Computed values

mullite-type Bi<sub>2</sub>Ga<sub>4</sub>O<sub>9</sub> / revPBE+D3 / cell length a 7.957 Å / b 8.380 Å / lattice constant c 5.959 Å [experiment: a = 7.934, b = 8.301, c = 5.903 Å (diffraction, on the paper's own axes)]
BaAs<sub>3</sub> (space group C2/m, No. 12) / DFT-r2SCAN / cell length a 10.22 Å / b 7.837 Å / lattice constant c 6.100 Å / calculated density 5.360 g/cc / mean nearest-neighbour distance 2.661 Å / conventional unit cell angle β 113.3 ° [experiment: a = 10.162 Å (quoted crystal data, on the paper's own axes)]
ZrPtSSe<sub>3</sub> (space group P3m1, No. 156), (0001) in-plane biaxial strain of +1.5% / r²SCAN+D3(BJ) / cell length a 3.768 Å / lattice constant c 11.36 Å / calculated density 6.603 g/cc / mean nearest-neighbour distance 2.568 Å / shortest Zr–X distance (X in the first shell) 2.571 Å / maximum first-shell Zr–neighbour separation r<sub>max</sub> 2.701 Å
HfFeBC (space group P4/nmm, No. 129), (001) in-plane biaxial strain of +1.5% / DFT-PBEsol (remark: not the ground state) / cell length a 3.338 Å / lattice constant c 7.555 Å / calculated density 10.14 g/cc / mean nearest-neighbour distance 1.835 Å / shortest Hf–X distance (X in the first shell) 2.176 Å / maximum first-shell Hf–neighbour separation r<sub>max</sub> 2.369 Å
InGa2P3 (space group P3m1), -0.8% biaxial strain in the (0001) plane / DFT-r2SCAN / cell length a 3.926 Å / lattice constant c 9.775 Å / calculated density 4.417 g/cc / mean nearest-neighbour distance 2.381 Å / shortest Ga–X distance (X in the first shell) 2.347 Å / maximum first-shell Ga–neighbour separation r<sub>max</sub> 2.392 Å
TaAu5 (space group P2/m) / DFT-r2SCAN / cell length a 4.409 Å / b 3.962 Å / lattice constant c 6.420 Å / calculated density 18.37 g/cc / mean nearest-neighbour distance 2.788 Å / avg. distance from Ta to its 12 NNs 2.901 Å
InGa<sub>6</sub>P<sub>7</sub> (space group Imm2, No. 44) / DFT-r2SCAN / cell length a 3.895 Å / b 27.32 Å / lattice constant c 5.517 Å / calculated density 4.242 g/cc / mean nearest-neighbour distance 2.371 Å
ScGaAl<sub>2</sub>N<sub>4</sub> (space group Cmmm, No. 65) / DFT-HSE06 / cell length a 5.938 Å / b 8.396 Å / lattice constant c 2.993 Å / calculated density 5.000 g/cc / mean nearest-neighbour distance 2.082 Å / shortest Al–X distance (X in the first shell) 2.099 Å
CaBi<sub>2</sub>O<sub>4</sub> (space group C2/m, No. 12), zirconium at the bismuth position, 1 of 8 replaced / DFT-r2SCAN / cell length a 11.20 Å / b 3.516 Å / lattice constant c 6.581 Å / mean dopant-site bond length (CN = 3) 2.024 Å / volume change per atom -0.996 %
Mo<sub>2</sub>RhNi (space group I4/mmm, No. 139) / DFT-r2SCAN / cell length a 3.750 Å / lattice constant c 7.842 Å / calculated density 10.64 g/cc / mean nearest-neighbour distance 2.652 Å / minimum distance between any two atoms 2.652 Å
Al<sub>2</sub>Se<sub>5</sub> (space group I4/m, No. 87), (001) in-plane biaxial strain of +1% / DFT-r2SCAN / cell length a 7.503 Å / lattice constant c 6.384 Å / calculated density 4.147 g/cc / mean nearest-neighbour distance 2.454 Å / shortest Al–X distance (X in the first shell) 2.416 Å / maximum first-shell Al–neighbour separation r<sub>max</sub> 2.416 Å
SbAlI<sub>6</sub> (space group C2/m, No. 12) / HSE06+D3 / cell length a 16.14 Å / b 13.45 Å / lattice constant c 7.499 Å / calculated density 4.092 g/cc / mean nearest-neighbour distance 2.608 Å / conventional unit cell angle β 114.9 ° [experiment: a = 16.44, b = 13.183, c = 7.289 Å (single crystal, single-crystal X-ray diffraction, on the paper's own axes); SbAlI6 (monoclinic): density 4.39 g/cm³ (calculated from X-ray cell)]